Calculations on IrNi2Ta [Amm2] with r²SCAN yield an E above hull of 16 meV per atom, a cohesion energy of 6.58 eV atom⁻¹, a DOS at EF of 0.28 per eV per atom, an unrenormalized Sommerfeld coefficient γ0 of 2.68 mJ/(mol K²), a density of 15.54 g cm⁻³ and a formation energy E_f calculated with spin–orbit coupling (SOC) of -0.486 eV atom⁻¹.

With PBEsol+DMFT, we obtain for Mo2IrSi3 [P4/mmm] a Sommerfeld constant of 9.978 mJ/(mol K²).

With r²SCAN, we obtain for HoPdZn [P-62m] an E above hull of 13 meV per atom, a DOS at EF of 0.68 per eV per atom, an unrenormalized Sommerfeld coefficient γ0 of 4.80 mJ/(mol K²) and a density of 9.77 g cm⁻³.

Calculations on B2Cs2LaLiO6 [Pbcm] with r²SCAN yield a phonon contribution to the entropy (T = 50 K) of 42 J/(mol K), a phonon contribution to the entropy (T = 100 K) of 107 J/(mol K), a phonon contribution to the entropy (T = 200 K) of 211 J/(mol K), a phonon contribution to the entropy (T = 298 K) of 289 J/(mol K), a phonon contribution to the entropy (T = 600 K) of 457 J/(mol K) and a phonon contribution to the entropy (T = 1000 K) of 598 J/(mol K).

With r²SCAN, we obtain for Cr8Ta3Ti [R3m] an E above hull of 55 meV per atom, a cohesion energy of 4.65 eV atom⁻¹, a DOS at EF of 0.64 per eV per atom, an unrenormalized Sommerfeld coefficient γ0 of 18.2 mJ/(mol K²), a density of 10.29 g cm⁻³ and a formation energy E_f calculated with spin–orbit coupling (SOC) of 0.049 eV atom⁻¹.

With PBEsol+DMFT, we obtain for TiReAs2 [Pmc21] a Sommerfeld constant of 6.220 mJ/(mol K²).

With r2SCAN+DMFT at 600 K with a fixed double counting, we obtain for Ga3MgTi5 [P6_3/mcm] a magnetic-ion character at the poorer band edge in DMFT, set to 0 if gapless or if a wide band determines the gap of 0.00 % and an electronic heat capacity coefficient by DMFT of 22.5 mJ/(mol K²).

With r²SCAN, we obtain for RhSr3Zn2 [Pnma] an E above hull of 3 meV per atom, a cohesion energy of 2.61 eV atom⁻¹, a DOS at EF of 0.57 per eV per atom, an unrenormalized Sommerfeld coefficient γ0 of 8.10 mJ/(mol K²) and a density of 4.56 g cm⁻³.

With PBEsol+DMFT, we obtain for Hf2CrAuC [P4/mmm] (at 4 GPa) a Sommerfeld constant of 13.295 mJ/(mol K²).

Calculations on PSiZn [C2/m] with r²SCAN yield a CV at 50 K of 16.2 J/(mol K), a CV at 100 K of 33.3 J/(mol K), a CV at 200 K of 55.2 J/(mol K), a CV at 298 K of 64.5 J/(mol K), a CV at 600 K of 72.0 J/(mol K) and a CV at 1000 K of 73.8 J/(mol K).

Calculations on GeSnV6 [Pm-3] with PBEsol+DMFT yield a Sommerfeld constant of 46.840 mJ/(mol K²).

With PBEsol+DMFT, we obtain for Mn8Co [I4/mmm] (remark: not the ground state) a Sommerfeld constant of 63.639 mJ/(mol K²).

Calculations on S5Sb2Zn2 [Cmc2_1] with PET-MAD, harmonic, at constant volume, on a structure that the potential relaxed and DFT didn't yield a MLIP harmonic CV(298 K) of 207.9 J/(mol K).

With r²SCAN, we obtain for Sc8P3S4 [C2/m] an E above hull of 16 meV per atom, a cohesion energy of 5.46 eV atom⁻¹, a DOS at EF of 0.41 per eV per atom, an unrenormalized Sommerfeld coefficient γ0 of 14.7 mJ/(mol K²) and a density of 3.39 g cm⁻³.

Calculations on F7Sc2Tl [Cmmm] with r²SCAN yield a CV at 50 K of 56 J/(mol K), a CV at 100 K of 113 J/(mol K), a CV at 200 K of 183 J/(mol K), a CV at 298 K of 213 J/(mol K), a CV at 600 K of 239 J/(mol K) and a CV at 1000 K of 246 J/(mol K).

Calculations on FSbSrZn [P4/nmm] with r²SCAN yield a CV at 50 K of 37.2 J/(mol K), a CV at 100 K of 70.0 J/(mol K), a CV at 200 K of 90.0 J/(mol K), a CV at 298 K of 95.2 J/(mol K), a CV at 600 K of 98.4 J/(mol K) and a CV at 1000 K of 99.2 J/(mol K).

Calculations on CdZn4Se4S [Imm2] with r²SCAN yield a CV at 50 K of 83 J/(mol K), a CV at 100 K of 163 J/(mol K), a CV at 200 K of 220 J/(mol K), a CV at 298 K of 235 J/(mol K), a CV at 600 K of 246 J/(mol K) and a CV at 1000 K of 248 J/(mol K).

Calculations on ferroelectric orthorhombic hafnia (HfO2) with r²SCAN yield a CV at 50 K of 8.1 J/(mol K), a CV at 100 K of 22.2 J/(mol K), a CV at 200 K of 44.1 J/(mol K), a CV at 298 K of 56.4 J/(mol K), a CV at 600 K of 69.0 J/(mol K) and a CV at 1000 K of 72.6 J/(mol K). In experiments on HfO2 (phase not stated), the heat capacity is 60.3 J/(mol K) (298 K).

With PET-MAD, harmonic, on a structure that the potential relaxed and DFT didn't, we obtain for As3ScW [Cm] an upper-to-lower edge frequency ratio of the lowest phonon band gap (machine-learning potential, 1 if no gap) of 1, a zero-point vibrational energy (ZPVE) from a machine-learning interatomic potential of 31.1 meV per atom and a vibrational contribution to the entropy at T = 298 K (ML potential) of 165.0 J/(mol K).

With r2SCAN+rVV10, we obtain for BaTm2S4 [Pnma] a phonon contribution to the entropy (T = 50 K) of 25.9 J/(mol K), a phonon contribution to the entropy (T = 100 K) of 79.1 J/(mol K), a phonon contribution to the entropy (T = 200 K) of 169.4 J/(mol K), a phonon contribution to the entropy (T = 298 K) of 231.7 J/(mol K), a phonon contribution to the entropy (T = 600 K) of 349.3 J/(mol K) and a phonon contribution to the entropy (T = 1000 K) of 437.5 J/(mol K).

Calculations on crystalline CoSn2 with r²SCAN yield a relative volume of formation of -17.82 %, a formation energy (E_form) of 7.44 kJ/mol, an energy relative to the lowest-energy decomposition products of 9.78 kJ/mol, a Young's modulus (Y) of 160.500 GPa, a bulk elastic modulus of 116.1 GPa and a polycrystalline shear modulus of 63.2 GPa.

Calculations on AlFe3Rh12 [P4/mmm] with r²SCAN yield an E above hull of 44 meV per atom, a cohesion energy of 5.38 eV atom⁻¹, a DOS at EF of 0.87 per eV per atom, an unrenormalized Sommerfeld coefficient γ0 of 32.6 mJ/(mol K²) and a density of 10.98 g cm⁻³.

With PBEsol+DMFT, we obtain for TmFe2Si2 [I4/mmm] a Sommerfeld constant of 17.595 mJ/(mol K²).

Calculations on Au3C3Nb4Zr2 [C2/c] with r²SCAN yield an E above hull of 62 meV per atom, a cohesion energy of 6.46 eV atom⁻¹, a DOS at EF of 0.57 per eV per atom, an unrenormalized Sommerfeld coefficient γ0 of 16.1 mJ/(mol K²), a density of 10.5 g cm⁻³ and a formation energy E_f calculated with spin–orbit coupling (SOC) of -0.627 eV atom⁻¹.

With PBEsol+DMFT, we obtain for the (001) surface of Ta2Cr [I4/mmm] (19.3 Å film) a Sommerfeld constant of 8.022 mJ/(mol K²).

With r²SCAN, we obtain for AgCaSe3Y [P2_1/m] a CV at 50 K of 60.0 J/(mol K), a CV at 100 K of 112.2 J/(mol K), a CV at 200 K of 138.6 J/(mol K), a CV at 298 K of 144.6 J/(mol K), a CV at 600 K of 148.2 J/(mol K) and a CV at 1000 K of 149.4 J/(mol K).

Calculations on Bi2GeLa5 [Pbam] with r2SCAN+rVV10 yield an E above hull of 22 meV per atom, a cohesion energy of 4.76 eV atom⁻¹, a DOS at EF of 0.91 per eV per atom, an unrenormalized Sommerfeld coefficient γ0 of 17.12 mJ/(mol K²), a density of 7.44 g cm⁻³ and a formation energy E_f calculated with spin–orbit coupling (SOC) of -0.959 eV atom⁻¹.

With PBEsol+DMFT, we obtain for CoO2Pd delafossite (uniaxially strained by +1.5% along [0001], zero transverse strain) a Sommerfeld constant of 1.560 mJ/(mol K²). Measurements on unstrained CoO2Pd (R-3m) find a Sommerfeld coefficient of 1.28 mJ/(mol K²).

With PBEsol+DMFT, we obtain for HfMoSe3Te [P3m1] a Sommerfeld constant of 4.152 mJ/(mol K²).

With r²SCAN, we obtain for Ca7N6Sn [Ibam] a phonon contribution to the entropy (T = 50 K) of 20 J/(mol K), a phonon contribution to the entropy (T = 100 K) of 80 J/(mol K), a phonon contribution to the entropy (T = 200 K) of 214 J/(mol K), a phonon contribution to the entropy (T = 298 K) of 323 J/(mol K), a phonon contribution to the entropy (T = 600 K) of 545 J/(mol K) and a phonon contribution to the entropy (T = 1000 K) of 718 J/(mol K).

Calculations on Ag3AuCa2Ga4 [P-4m2] with r²SCAN yield an E above hull of 85 meV per atom, a cohesion energy of 3.11 eV atom⁻¹, a DOS at EF of 0.40 per eV per atom, an unrenormalized Sommerfeld coefficient γ0 of 9.5 mJ/(mol K²), a density of 7.14 g cm⁻³ and a formation energy E_f calculated with spin–orbit coupling (SOC) of -0.361 eV atom⁻¹.

With r²SCAN, we obtain for AsBiPd4 [C2/c] an E above hull of 66 meV per atom, a cohesion energy of 3.87 eV atom⁻¹, a DOS at EF of 0.48 per eV per atom, an unrenormalized Sommerfeld coefficient γ0 of 6.84 mJ/(mol K²), a density of 11.16 g cm⁻³ and a formation energy E_f calculated with spin–orbit coupling (SOC) of -0.246 eV atom⁻¹.